Computed values

crystal, space group, system, theory, Mn²⁺ photoluminescence (PL) energy [eV]
trigonal TaGa3Ca3Si2O14, #150, -, "a hybrid's calculation of manganese's light (HSE06 ΔSCF on r²SCAN+U's structure, scaled to measurement)", 2.134
triclinic ScBeZnMgLiSe5, #1, ion: Mn2+, "a hybrid's calculation of manganese's light (HSE06 ΔSCF on r²SCAN+U's structure, scaled to measurement)", 1.8
BiMg2O2(PO4), Cmcm, -, "a hybrid's calculation of manganese's light (HSE06 ΔSCF on r²SCAN+U's structure, scaled to measurement)", 1.588
SrCaMgTeO6, Pc, -, "a hybrid's calculation of manganese's light (HSE06 ΔSCF on r²SCAN+U's structure, scaled to measurement)", 1.955
orthorhombic CdMg2Se3, #36, -, "a hybrid's calculation of manganese's light (HSE06 ΔSCF on r²SCAN+U's structure, scaled to measurement)", 2.22